Crystal; Space group; Theory; Formation energy [eV per atom]; experiment
cubic CaO₂; Pa-3; r²SCAN+rVV10; -2.1; CaO2 (I4/mmm): formation enthalpy = -661 kJ/mol (298 K)
ScRh4Be6; P-6m2; r2SCAN; -0.4; -
RbGeH3; Pnma; r²SCAN+rVV10; -0.2; -
tetragonal Na₂SiN₂; I-42d; HSE06; -0.6; -
tetragonal Sb₂Te₃; P4/m; r²SCAN+D4; 0.1; Sb2Te3 (R-3m): formation enthalpy = -59.05 kJ/mol (powder, 298 K, EMF with glycerol electrolyte)
monoclinic GaAl₂BP₄; Pm; PBE; -0.4; -
PdNiGe2; Pmn21; PBE; -0.3; -
trigonal ordered Sc₀.₂₅In₀.₇₅N; P3m1; PET-OMAD-S (machine-learned potential); -0.5; -
tetragonal PbS; P4/nmm; r²SCAN+rVV10; -0.5; PbS (Fm-3m): formation enthalpy = -100.4 kJ/mol (298 K)
tetragonal TaAl₃; P4/mmm; PBE; -0.1; TaAl3 (I4/mmm): formation enthalpy = -95.3 kJ/mol (298 K, Knudsen effusion mass spectrometry)
trigonal WAlN₂; P3m1; PET-OMat-S (machine-learned potential); -0.7; -
tetragonal Sr₂Be(CN)₂; I4/mmm; r2SCAN; -0.5; -